Simulation summary

According to PBE0, In₂O₃ (C2/m, #12) (+3% uniaxial strain along [100], other dimensions held) has a theoretical smallest direct gap of 2.807 eV, an energy relative to the unstrained cell of 6.005 meV/atom and a uniaxial stress, positive in tension of 2.972 GPa. In the lab, unstrained In2O3 (cubic, Ia-3) shows a band gap of 2.8 eV.

According to LDA, SnZrSi₂O₈ (I4̄, #82) has a theoretical smallest direct gap of 2.928 eV.

At the DD-PBE0 level, ZrBaO₃ (I4/mcm, #140) (+4.5% shear strain between [110] and [001]) shows a theoretical smallest direct gap of 4.866 eV. Experimentally, unstrained ZrBaO3 (cubic perovskite, Pm-3m) has a smallest direct gap of 4.86 eV (UV-visible transmittance).

At the r2SCANh level, ordered GaP₀.₅As₀.₅ (P3m1, #156) shows a theoretical smallest direct gap of 1.789 eV. When GaP0.5As0.5 (alloy, F-43m) is measured, the smallest direct gap is 2.04 eV (polycrystal, 1e+17 carriers per cm³, 300 K, electroreflectance).

According to HSE, AuCaH₃ (R3m, #160) has a theoretical smallest direct gap of 2.761 eV.

At the GGA-PBEsol level, Ba₃SeTe₂ (Immm, #71) shows a theoretical smallest direct gap of 1.778 eV.

At the HSE level, CsBr3 (R-3m) shows a theoretical smallest direct gap of 3.744 eV, an elastic constant C11 of 7.33 GPa, an elastic constant C12 of 5.48 GPa, an elastic constant C13 of 5.19 GPa, an elastic constant C33 of 9.47 GPa and an elastic constant C44 of 0.05 GPa.

At the revM11 level, ZnPb₅Se₃Te₃ (P3m1, #156) shows a theoretical smallest direct gap of 4.582 eV.

According to r2SCANh, AlSrNaH₆ (F4̄3m, #216) (+1.5% shear strain between [001] and [110]) has a theoretical smallest direct gap of 3.805 eV, an energy relative to the unstrained cell of 0.211 meV/atom and a shear stress of 0.402 GPa.

According to HSE, wurtzite Si₀.₅Ge₀.₅ (P6₃mc, #186) (+2.4% biaxial strain in the (0001) plane) has a theoretical smallest direct gap of 0.693 eV.

According to GW (G₀W₀@PBE), HgAg₂I₄ (I4̄2m, #121) has a theoretical smallest direct gap of 2.446 eV. In experiments on HgAg2I4 (I-4), the band gap is 2.45 eV (nanostructure, diffuse reflectance).

At the rSCAN level, the (010) surface of Sr3SSe2 (Immm) (6.1 Å film) shows a theoretical smallest direct gap of 2.943 eV.

According to BEEF-vdW, GaAlSe3 (Cmc21) (remark: doubtful: it relaxed to a cell whose proportions differ from the given one's by over 8%) has a theoretical smallest direct gap of 1.078 eV.

At the SCAN level, NaLiSeO4 (I-4) shows a theoretical smallest direct gap of 5.051 eV.

According to HSE, ordered AlP₀.₅Sb₀.₅ (Pmc2₁, #26) has a theoretical smallest direct gap of 1.457 eV.

According to r²SCAN, ZrS2 (P63mc) (+1% uniaxial strain along [11-20]) has a theoretical smallest direct gap of 1.914 eV.

According to HSE, NaSe (R3m, #160) (on the lattice of NaS) has a theoretical smallest direct gap of 1.323 eV.

According to HSE, In₂ZnS₂Se₂ (P1, #1) (at 6 GPa) has a theoretical smallest direct gap of 2.264 eV.

At the HSE level, Zn₄Mg₂SeTe₅ (P3m1, #156) (on the lattice of Cd2Zn4SeTe5) shows a theoretical smallest direct gap of 1.624 eV.

At the r²SCAN level, Al₂ScLaO₆ (P3̄m1, #164) shows a theoretical smallest direct gap of 4.267 eV.

According to DD-r2SCANH, Fr2ZnCdI6 (P-3m1) (on the lattice of Fr2MgZnI6) has a theoretical smallest direct gap of 4.045 eV.

According to HSE, ordered LuCl₁.₅I₁.₅ (P6̄, #174) has a theoretical smallest direct gap of 3.021 eV.

According to HSE, SiO₂ (P6₃22, #182) has a theoretical smallest direct gap of 7.314 eV. When SiO2 (P42/mnm) is measured, the optical gap is 8.75 eV (single crystal, 290 K, optical absorption threshold).

According to M08-HX, ordered Cd₀.₂₅Zn₀.₇₅Se₀.₂₅Te₀.₇₅ (Amm2, #38) (+0.5% biaxial strain in the (010) plane) has a theoretical smallest direct gap of 4.199 eV.